First-principles data

formula & symmetry & case & theory & computed band gap E$_{g}$ [eV] & measured \\
\hline
Sn$_{2}$Pb$_{3}$Se$_{2}$Te$_{3}$ & R3m, no. 160 & - & revPBE0 & 1.19 & - \\
zinc-blende beryllium sulfide & - & on the r2SCAN structure & HSE06 & 4.09 & band gap 5.5 eV \\
Ti$_{3}$S$_{3}$Se$_{2}$Te & R3, no. 146 & at 2 GPa & rVV10 & 0.00 & - \\
K$_{3}$Ra$_{2}$AmO$_{6}$ & C2/m, no. 12 & - & HSE06 & 2.57 & - \\
MnFe5Ga4 & P4/mmm & +3.38% shear strain between [100] and [001] & PBEsol+SOC & 0.00 & - \\
ScVO4 & P2/c & -2.4% uniaxial strain along [010] & r²SCANh & 3.04 & unstrained ScVO4 (I41/amd): optical gap 3.49 eV (77 K, lowest band of the luminescence excitation spectrum) \\
CsTl(SeO$_{4}$)$_{2}$ & R-3, no. 148 & - & HSE06 & 3.87 & - \\
KHgTlCl6 & P312 & - & r²SCAN+SOC & 2.47 & - \\
ordered Y$_{2}$CoIn$_{0.5}$Ga$_{1.5}$ & Cm, no. 8 & -1.5% uniaxial strain along [010] & r²SCAN & 0.00 & - \\
Sc$_{2}$HfCdC & P4/mmm, no. 123 & on the lattice of Sc2HfInC & GGA-PBEsol & 0.00 & - \\
Zr$_{5}$VC$_{2}$N$_{4}$ & P-6m2, no. 187 & - & r²SCAN & 0.00 & - \\
La4Hg3Ga & R-3m & - & HSE06 & 0.00 & - \\